DFT results

Compound, Space group, System, Functional, Remark, Result, observed
Ca2Rh4ZnSb3, P-4m2, -, r²SCAN, -, bulk modulus B 112 GPa, -
SnRh4Y, #216, -, r²SCAN, -, Re(ε) at 633 nm -18; imaginary permittivity ε″ at 633 nm 31, -
Mn2Ge, #139, -, r²SCAN, -, Im ε_inter at ħω = 3 eV 12; Im ε_inter at ħω = 5 eV 8.8, -
Ba3Sr12La, P4/mmm, -, r²SCAN, -, ρ 2.92 g/cm3, -
PdSiSe3, C2/m, -, r2SCAN+rVV10, -, C44 20.5 GPa; C55 4.5 GPa; C66 7.0 GPa; C15 -0.3 GPa; C25 -0.4 GPa; C35 -0.1 GPa, -
CmPd2, #227, -, PBEsol+SOC, not the ground state, N(E) within ~0.2 eV of EF 0.431 states/eV per atom; largest local magnetic moment (spin contribution) 6.437 μB; maximum magnitude of the site-projected orbital moment 0.130 μB, -
RuMnBi2O8, #65, -, r2SCAN+U, -, C11 340 GPa; C12 8.0 GPa; C13 152 GPa; C22 307 GPa; C23 88.5 GPa; C33 317 GPa, -
CoSc3As2, #62, -, r²SCAN, -, 4p orbital population per As atom (occupied states) 4.0; centroid of the occupied As 4p PDOS (EF = 0) -3.97 eV, -
tripod kagome Mg2Gd3Sb3O14, -, 121Sb Mössbauer spectroscopy, r²SCAN, -, Sb isomer shift relative to InSb 8.22 mm/s; eQV_zz(Sb) 6.74 mm/s; principal component of the electric field gradient at the antimony site -15.4 ×10²¹ V/m²; ηQ(Sb) 0.23, -
B33 AlZr, -, "(010) face, outermost layer Zr, subsurface Al", r²SCAN, -, "shift of the outer Zr atoms toward the vacuum, relative to the slab midplane -0.18 Å", -
Ca2BiMnO6, Cmc21, -, r2SCAN+U, -, effective electron mass in the a direction 9.1 m0; me*[001] 11 m0; electron effective mass along the b axis 28 m0, -
LaAuO2, Immm, -, r²SCAN, -, 5d orbital population per La atom (occupied states) 1.2; band center ε_5d − E_VBM of occupied La states -3.49 eV; 4f orbital population per La atom (occupied states) 0.2; band center ε_4f − E_VBM of occupied La states -2.42 eV; 5d orbital population per Au atom (occupied states) 9.4; band center ε_5d − E_VBM of occupied Au states -3.24 eV, -
MnLa3C3, #63, -, r2SCAN with spin–orbit coupling, -, orbital moment of Mn for c-axis magnetisation -0.007 μB; Mn orbital moment for magnetization along the b axis -0.001 μB, -
junction between β-AlGaO3 and β-Al0.5Ga1.5O3 on β-Ga2O3(010), -, -, a dielectric-dependent hybrid with spin–orbit coupling, -, electron barrier from β-AlGaO3 into β-Al0.5Ga1.5O3 -0.598 eV; calculated bandgap of β-AlGaO3 6.12 eV; calculated bandgap of β-Al0.5Ga1.5O3 5.44 eV, -
PtFe3O, #221, -, r²SCAN, -, DOS(EF) (with SOC) 0.89 per eV per atom; cohesion energy calculated with SO coupling 4.76 eV atom⁻¹, -
AuCoMg2N, #123, -, r²SCAN, -, Im ε_inter at ħω = 0.5 eV 10; Im ε_inter at ħω = 0.75 eV 8.2; Im ε_inter at ħω = 1 eV 24; Im ε_inter at ħω = 1.25 eV 47; Im ε_inter at ħω = 1.5 eV 33; Im ε_inter at ħω = 2 eV 19, -
Th2S3-type Ti2O3, -, -, "a learned potential, Reuss's bound at 300 K, on a structure that the potential relaxed and DFT didn't", -, MLFF Reuss bound on the bulk modulus at T = 300 K 250.3 GPa, "bulk modulus = 258.3 GPa (powder, synchrotron X-ray diffraction under pressure)"
ZnHgTe2, #160, -, r2SCAN+rVV10, -, average frequency weighted by the Hg partial VDOS 63 cm⁻¹; average frequency weighted by the Zn partial VDOS 130 cm⁻¹; average frequency weighted by the Te partial VDOS 112 cm⁻¹, -
InSb(100) on Ta3I7(001), -, -, r2SCAN+rVV10 with HSE06 band edges, -, hole barrier from InSb into Ta3I7 1.09 eV; electron barrier from Ta3I7 into InSb -0.06 eV, -
Ta2Ba5O10, #36, -, r²SCAN, -, valence-band separation Ev1 − Ev2 0.00 eV, -
MgTeO4, #60, -, r²SCAN, -, 5s orbital population per Te atom (occupied states) 0.7; band center ε_5s − E_VBM of occupied Te states -9.59 eV; 5p orbital population per Te atom (occupied states) 1.3; band center ε_5p − E_VBM of occupied Te states -5.42 eV; 2p orbital population per O atom (occupied states) 5.1; band center ε_2p − E_VBM of occupied O states -2.47 eV, -
Cu2PtLa5, #140, -, r²SCAN, -, 3d orbital population per Cu atom (occupied states) 9.7; centroid of the occupied Cu 3d PDOS (EF = 0) -3.16 eV, -
Pd8B2As, #12, -, r²SCAN, -, plasma energy ħω_p 4.41 eV; Fermi velocity vF (rms) 5.09 ×10⁵ m/s; ρ0 × λ 13.5 ×10⁻¹⁶ Ω m²; plasma frequency along the direction where it is lowest 3.73 eV; maximum plasma energy ħω_p 4.98 eV; electrical resistivity times electron mean free path (ρ·λ) for transport along the best axis 10.6 ×10⁻¹⁶ Ω m², -
NaCaFeH6, F-43m, -, r²SCAN, -, E_hull 45 meV per atom; cohesive energy (E_coh) 2.77 eV atom⁻¹; ρ 2.39 g/cm3, -